Calculated properties

LiVF3 (R3c, no. 161) was studied in GGA-PBE, where its volume per atom equals 11.3 A^3/atom.
Within PW91, rhombohedral GeTe (biaxial ε∥ = +1%, (0001) plane) is found to have a volume per atom of 28.3 A^3/atom. Measurements on unstrained GeTe (Fm-3m) find a volume of 27.27 Å³/atom (diffraction).